Task: estimate the r2SCAN+rVV10 result for the zinc tin antimonide (101) surface (I-42d, tetragonal) (top layer half a plane of Sb, then Zn, from the bulk band edges).
Answer: E_vac − E_CBM 4.1 eV

Q: What does HSE give for the barium selenide (111) surface (Pm-3m, cubic) (top layer half a plane of Ba, then Se, from the bulk band edges)?
A: The VBM depth below vacuum is 4.0 eV.
In experiments on BaSe (cubic, Fm-3m), the surface ionisation energy is 4.7 eV (298 K, photoelectric threshold).

Task: estimate the r2SCAN+U result for CaAcPuO6 (P-31c, trigonal).
Answer: convex hull distance ΔE_hull 34 meV atom⁻¹ and density 6.84 g cm⁻³

Q: What does r²SCAN give for Ba3AgSbO6 (R-3c, rhombohedral)?
A: The bulk modulus divided by modulus of rigidity is 2.53, the longitudinal sound velocity is 4.68 km/s, the shear wave velocity is 2.38 km/s, the average acoustic velocity is 2.67 km/s, the characteristic Debye temperature Θ is 310 K and the minimum lattice contribution to the thermal conductivity is 0.80 W/m·K.

Task: estimate the r2SCAN+U result for BaCu3V2O8(OH)2 (P-1, triclinic).
Answer: Ba 5p orbital occupancy per atom 5.9, barycentre of the filled part of the Ba 5p band referenced to the valence band edge Ev -10.86 eV, Cu 3d orbital occupancy per atom 9.2, barycentre of the filled part of the Cu 3d band referenced to the valence band edge Ev -3.49 eV, V 3d orbital occupancy per atom 2.9 and barycentre of the filled part of the V 3d band referenced to the valence band edge Ev -3.42 eV

Q: What does r²SCAN give for MnPtSi (Pnma)?
A: The Mn 3d orbital occupancy per atom is 5.6, the centre of gravity of the occupied Mn 3d states with respect to the Fermi energy is -3.07 eV, the Pt 5d orbital occupancy per atom is 9.0, the centre of gravity of the occupied Pt 5d states with respect to the Fermi energy is -4.82 eV, the Si 3p orbital occupancy per atom is 3.2 and the centre of gravity of the occupied Si 3p states with respect to the Fermi energy is -4.74 eV.

Task: estimate the r2SCAN with spin–orbit coupling result for electrons in the conduction band of indium(I) tetrafluoroborate (Pmn2_1, orthorhombic).
Answer: absolute Seebeck coefficient S(T = 300 K) at doping level N = 1e+18 cm⁻³ -564 μV/K, absolute Seebeck coefficient S(T = 300 K) at doping level N = 1e+19 cm⁻³ -370 μV/K, absolute Seebeck coefficient S(T = 300 K) at doping level N = 1e+20 cm⁻³ -194 μV/K and absolute Seebeck coefficient S(T = 300 K) at doping level N = 1e+21 cm⁻³ -66 μV/K

Q: What does PET-MAD-S 1.6+D3(BJ) (machine-learned potential) give for SbNbO4 (Cmc21) (-1.6% biaxial strain in the (001) plane)?
A: The mean atomic volume is 13 Å^3/atom.
Measurements on unstrained SbNbO4 (Pna21) find a volume of 13.47 Å³/atom (diffraction).

Task: estimate the r2SCAN with spin–orbit coupling result for HfCo2Cu (P4/mmm, tetragonal).
Answer: Co orbital moment for magnetization along the c axis 0.030 μB and μ_orb of Co (spins ∥ a) 0.044 μB

Task: estimate the r2SCAN+U shifted to the HSE06 gap result for potassium pentafluoromanganate(III) (C2/c, monoclinic).
Answer: energy at which direct absorption first reaches 1 per micrometre 6.24 eV, computed absorption edge offset above Eg 2.20 eV, energy at which direct absorption first reaches 10 per micrometre 6.91 eV, α_dir(589 nm) 0.00 per μm and maximum theoretical PV efficiency for a 0.5-micrometer-thick absorber (direct absorption only) 0.0 %

Q: What does r2SCAN with spin–orbit coupling give for electrons in the conduction band of alumina (C2/m, monoclinic)?
A: The absolute Seebeck coefficient S(T = 300 K) at doping level N = 1e+18 cm⁻³ is -385 μV/K, the absolute Seebeck coefficient S(T = 300 K) at doping level N = 1e+19 cm⁻³ is -196 μV/K and the absolute Seebeck coefficient S(T = 300 K) at doping level N = 1e+20 cm⁻³ is -60 μV/K.

Q: What does HSE give for lithium vanadium pyrophosphate (P2_1, monoclinic)?
A: The maximum magnitude of the atomic-sphere moment μ(V) is 1.55 μB.